Within r2SCAN with spin–orbit coupling, ordered SiSe1.5S0.5 (Cm) is found to have a SOC-induced valence-band spin splitting of 16 meV and a spin splitting of the conduction band of 0.00 meV.

In2AlSbSe6 (C2/c) was studied in r2SCAN+rVV10 shifted to the HSE06 gap, where its computed absorption onset relative to the band gap equals 0.35 eV, its direct absorption onset at α = 10 μm⁻¹ equals 2.61 eV, its 589 nm absorption coefficient due to k-conserving transitions equals 0.058 per μm and its limiting efficiency of a 0.5-micrometre-thick solar cell based on the direct absorption spectrum equals 14.8 %.

Within DFT-r2SCAN, FeCo2Pd6 (C2/m) is found to have a Vzz(Fe) of -1.79 ×10²¹ V/m², an electric field gradient asymmetry η at the iron nucleus of 0.31, a Vzz(Co) of 2.08 ×10²¹ V/m², an electric field gradient asymmetry η at the cobalt nucleus of 0.28, a Co NQCC (absolute value) of 21.2 MHz and a max. NQR freq. (Co) of 4.50 MHz.

L12 Ag3Au (Pm-3m) was studied in DFT-r2SCAN, where its Im ε_inter at ħω = 3 eV equals 3.2 and its Im ε_inter at ħω = 5 eV equals 4.3.

Within r2SCAN with HSE06 band edges, sulfur-site fluorine in scandium sesquisulfide (Fddd) (site 16e at 0.37 0.12 0.12, in the growth that favours it most) (remark: further charges may be stable) is found to have a formation energy with the Fermi level at midgap of 0.20 eV.

Within r2SCAN+rVV10, RbMgMnTe3 (P21/m) is found to have an effective mass of electrons of 1.10 m_e.

Within HSE06 with spin–orbit coupling, AlAs/AlP (substrate: GaAs(001)) is found to have an Ec(AlP) - Ec(AlAs) of -0.427 eV, an Ev(AlAs) - Ev(AlP) of 0.342 eV, a computed energy gap of AlAs of 1.971 eV and a computed energy gap of AlP of 1.886 eV.

Within AM05, ZrTa2Fe3 (P4/mmm) (+1.2% biaxial strain in the (001) plane) is found to have a net magnetization of 0.31 μ_B/atom.

Y2NiGaSn5 (Amm2) was studied in DFT-r2SCAN, where its shear modulus equals 42 GPa and its modulus of elasticity in tension equals 106 GPa.

Within DFT-r2SCAN, La4Ga3Ge (Pmm2) is found to have a bulk elastic modulus of 53 GPa.

Within r2SCAN with HSE06 band edges, tin-site barium in rutile stannic oxide (P42/mnm) (remark: further charges may be stable) is found to have a PL FWHM (300 K, hole capture, initial charge -2) of 0.42 eV.

Within DFT-PBEsol, FeNi3Al4 (P4/mmm) (+2.4% biaxial strain in the (100) plane, other dimensions held) is found to have a frequency of the lowest Γ-point optical mode (negative values denote imaginary frequencies) of 113.2 1/cm.

Within DFT-r2SCAN, BaNiNp2S4 (Cmcm) is found to have a ⟨q_Bader⟩(Ba) of 1.44 e, a ⟨q_Bader⟩(Ni) of 0.22 e, a ⟨q_Bader⟩(Np) of 1.77 e and a ⟨q_Bader⟩(S) of -1.30 e.

Within r2SCAN shifted to the HSE06 gap, LaCuF6 (R-3) is found to have an index of refraction at 589 nm for light polarized perpendicular to the c-axis of 1.63 and a c-axis refractive index at 589 nm of 1.65.

Within DFT-PBEsol, SrSnWO6 (P312) is found to have a Hill shear modulus of 40.41 GPa, an E_VRH of 105.9 GPa, a c11 of 210.4 GPa, a c12 of 111.7 GPa and a c13 of 52.09 GPa.

La2Ag2Si3 (Cmcm) was studied in DFT-r2SCAN, where its Si–Si nearest-neighbor distance equals 2.37 Å, its shortest Ag–Si bond length equals 2.61 Å, its shortest La–Ag bond length equals 3.17 Å and its shortest La–Si bond length equals 3.18 Å.

Within r2SCAN shifted to the HSE06 gap, NaTiVO5 (C2/c) is found to have a refractive index at 589 nm nearly parallel to a* of 2.15, a nb(589 nm) of 2.19 and a refractive index at 589 nm at 7° to the c axis of 2.37.

Within DFT-r2SCAN, YRu3B2 (P6/mmm) is found to have an electron-phonon interaction constant λel-ph of 0.66, a share of the total EPC constant due to the three lowest-frequency phonon branches of 44 %, a SC transition temperature (Tc) of 3.4 K, a superconducting Tc from anisotropic theory of 5.2 K, a Tc (McMillan) of 3.9 K and a Tc (Allen-Dynes) of 4.0 K. Experiment gives YRu3B2 (P6/mmm) an electron–phonon coupling constant of 0.43 (polycrystal, by McMillan's formula, inverted McMillan formula) and a superconducting temperature of 0.71 K (from the heat capacity, on a polycrystal).

Within AM05, Mg4BiSbN6 (Cm) is found to have an effective mass of electrons of 0.17 m_e.

YCu2GeP (I4mm) was studied in PBEsol+U+SOC, where its N(E) within ~0.2 eV of EF equals 0.447 states/eV per atom.

Rb4Ag3Cl10 (I4/mmm) was studied in r2SCAN+rVV10, where its ε′(633 nm) equals -0.17 and its dielectric loss factor ε″ at 633 nm wavelength equals 0.98.

Zinc-site aluminum in ordered Mg0.125Zn0.875O (Cm) (site 2a at 0.58 0 0.67) was studied in r2SCAN with HSE06 band edges (remark: further charges may be stable), where its transition level ε(0/+) measured from the VBM equals 2.77 eV and its donor ionization energy (0/+) equals 0.04 eV.

Within DFT-r2SCAN, Mg2Mo2C (P-3m1) is found to have an atomic volume of 15.9 Å3/atom.

zinc-blende gallium(III) arsenide (+4.5% shear strain between [001] and [110]) was studied in DFT-HSE06, where its computed bandgap equals 1.06 eV. When unstrained GaAs (cubic, F-43m) is measured, the band gap is 1.35 eV.

Within DFT-PBEsol, IrRh2Co4 (C2/m) is found to have a speed of sound (longitudinal, polycrystalline) of 5.664 km/s, an isotropic aggregate VS of 3.088 km/s and a Debye temperature from elastic constants of 448.1 K.

hexagonal germanium monoselenide (at 600 K) was studied in r2SCAN+rVV10, where its 100 × F_cubic/F_harmonic at classical thermal displacements equals 27, its percentage contribution of four-phonon processes to the scattering of heat-carrying phonons equals 12 and its coherence contribution to lattice thermal conductivity in percent equals 5.

MgCdSn2As4 (I-4) was studied in r2SCAN+rVV10, where its K/G equals 2.26, its longitudinal sound velocity vL equals 4.21 km/s, its transverse elastic wave velocity vt equals 2.22 km/s, its average speed of sound equals 2.48 km/s, its Debye temperature θD equals 244 K and its lower limit of lattice thermal conductivity equals 0.53 W/m-K.

Within DFT-r2SCAN, Zr2V2GeSi (P4mm) is found to have a bulk elastic modulus of 144 GPa.

Within DFT-r2SCAN, AgCrHfS4 (P2/m) is found to have a ⟨q_Bader⟩(Ag) of 0.56 e, a ⟨q_Bader⟩(Cr) of 1.40 e, a ⟨q_Bader⟩(Hf) of 2.24 e and a ⟨q_Bader⟩(S) of -1.05 e.

Within DFT-HSE06, C on O's site next to Ge on Ga's site in beta-Ga2O3 (C2/m) (remark: the host may rearrange around C_O–Ge_Ga(+7); C_O–Ge_Ga(+7) may not be converged; C_O–Ge_Ga(+5) may not be converged; the host may rearrange around C_O–Ge_Ga(+5)) is found to have a transition level ε(5+/7+) measured from the VBM of 0.90 eV and a transition level ε(5+/7+) measured down from the CBM of 3.29 eV.

Within BLYP, K2NiF4-type strontium orthotitanate (remark: without LO-TO splitting) is found to have a top zone-centre optical mode of 524 1/cm. Experiment gives Sr2TiO4 (I4/mmm) a highest zone-centre phonon of 578 cm⁻¹ (powder, Raman).

Within DFT-HSE06, BeAs2 (C2/c) is found to have a shortest As nearest-neighbour distance of 2.202 Å and a maximum distance from As to its first-shell neighbors of 2.430 Å.